Within PBEsol+DMFT, Cr3Si-type Mo3Al is found to have an electronic heat capacity coefficient γ of 4.384 mJ/(mol K²).
Within PBEsol+DMFT, Ti2IrGe2 [P4/mbm] is found to have an electronic heat capacity coefficient γ of 10.635 mJ/(mol K²).
cubic CaVO3 [Pm-3m] was studied in PBEsol+DMFT, where its electronic heat capacity coefficient γ equals 7.130 mJ/(mol K²). In experiments on CaVO3 (Pnma), the Sommerfeld coefficient is 9.25 mJ/(mol K²) (below 20 K, by heat-pulse calorimetry, on a polycrystal).
TaNbGe [Fmmm] was studied in PBEsol+DMFT, where its electronic heat capacity coefficient γ equals 4.854 mJ/(mol K²).
Within PBEsol+DMFT, MoAlO2 [R-3m] (pressure: 8 GPa) is found to have an electronic heat capacity coefficient γ of 3.008 mJ/(mol K²).
NbAuZn2 [Cmmm] was studied in PBEsol+DMFT, where its electronic heat capacity coefficient γ equals 3.828 mJ/(mol K²).
LuCo4Au [F-43m] was studied in PBEsol+DMFT, where its electronic heat capacity coefficient γ equals 116.82 mJ/(mol K²).
CoNi2Ga [P4/mmm] was studied in PBEsol+DMFT, where its electronic heat capacity coefficient γ equals 44.92 mJ/(mol K²).
V7Ru [I4/mmm] (uniaxial strain ε = -4.5% along [001]) was studied in PBEsol+DMFT, where its electronic heat capacity coefficient γ equals 21.488 mJ/(mol K²).
Within PBEsol+DMFT, the (110) surface of TaRu2In [P4/mmm] (4.5 Å film) is found to have an electronic heat capacity coefficient γ of 12.140 mJ/(mol K²).
Within PBEsol+DMFT, V2WC2 [R3m] is found to have an electronic heat capacity coefficient γ of 9.370 mJ/(mol K²).
Within PBEsol+DMFT, HfCoGe [Pnma] ((001) biaxial strain, ε = -2.4%) is found to have an electronic heat capacity coefficient γ of 6.981 mJ/(mol K²).
A film with its surfaces parallel to the (101) planes of Ti3MoCo2 (approximately 9 Å thick, {310} in cubic notation, with rhodium replacing the outermost cobalt) was studied in PBEsol+DMFT, where its electronic heat capacity coefficient γ equals 28.584 mJ/(mol K²).
Within PBEsol+DMFT, Ca2Ti2O5 [P4/mmm] is found to have an electronic heat capacity coefficient γ of 9.171 mJ/(mol K²).
IrPd2 [I4/mmm] was studied in PBEsol+DMFT, where its electronic heat capacity coefficient γ equals 11.259 mJ/(mol K²).
Within PBEsol+DMFT, NbAu2 [P6/mmm] (pressure: 12 GPa) is found to have an electronic heat capacity coefficient γ of 2.256 mJ/(mol K²).
Within PBEsol+DMFT, HfMoZrCN2 [Cmcm] is found to have an electronic heat capacity coefficient γ of 11.448 mJ/(mol K²).
Within PBEsol+DMFT, Nb2CuCS2 [P3m1] is found to have an electronic heat capacity coefficient γ of 3.960 mJ/(mol K²).
Within PBEsol+DMFT, VNi8 [I4/mmm] is found to have an electronic heat capacity coefficient γ of 49.527 mJ/(mol K²).
CoRu2 [Cmcm] was studied in PBEsol+DMFT, where its electronic heat capacity coefficient γ equals 12.252 mJ/(mol K²).
Within PBEsol+DMFT, Sc7Ni2Te2 [Imm2] (uniaxial strain ε = +1.5% along [100]) is found to have an electronic heat capacity coefficient γ of 25.63 mJ/(mol K²).
Within PBEsol+DMFT, Sc2CoIn [P4/mmm] ((100) biaxial strain, ε = -1.5%) is found to have an electronic heat capacity coefficient γ of 12.532 mJ/(mol K²).
the (010) HfCoSi3 surface [Cmmm] (10.2 Å thick film) was studied in PBEsol+DMFT, where its electronic heat capacity coefficient γ equals 9.395 mJ/(mol K²).
CrRu3Al2 [Cmmm] was studied in PBEsol+DMFT, where its electronic heat capacity coefficient γ equals 24.054 mJ/(mol K²).
Within PBEsol+DMFT, CaNi2Sb2 [C2/m] is found to have an electronic heat capacity coefficient γ of 7.280 mJ/(mol K²).
VIrSb [F-43m] (pressure: 2.5 GPa) was studied in PBEsol+DMFT, where its electronic heat capacity coefficient γ equals 19.500 mJ/(mol K²).
Ta2W3Co4 [P-3m1] was studied in PBEsol+DMFT, where its electronic heat capacity coefficient γ equals 68.508 mJ/(mol K²).
BaIrNiAs2 [I-4m2] was studied in PBEsol+DMFT, where its electronic heat capacity coefficient γ equals 9.700 mJ/(mol K²).
Sr2CuO3 (distrontium cuprate) [Immm] was studied in PBEsol+DMFT, where its electronic heat capacity coefficient γ equals 2.772 mJ/(mol K²).
Within PBEsol+DMFT, Y4Rh3Pt [P4/mmm] is found to have an electronic heat capacity coefficient γ of 10.280 mJ/(mol K²).
Within PBEsol+DMFT, FeCo8 [I4/mmm] (uniaxial strain ε = -2% along [100]) is found to have an electronic heat capacity coefficient γ of 99.36 mJ/(mol K²).
Within PBEsol+DMFT, Ti2ReIr2CoAl2 [P-4m2] is found to have an electronic heat capacity coefficient γ of 5.008 mJ/(mol K²).